Computed values

When B3 calcium monotelluride is calculated with r2SCAN+rVV10, the mean atomic volume is 44 Å³ per atom. Measurements on CaTe (Fm-3m) find a volume of 31.93 Å³/atom (diffraction).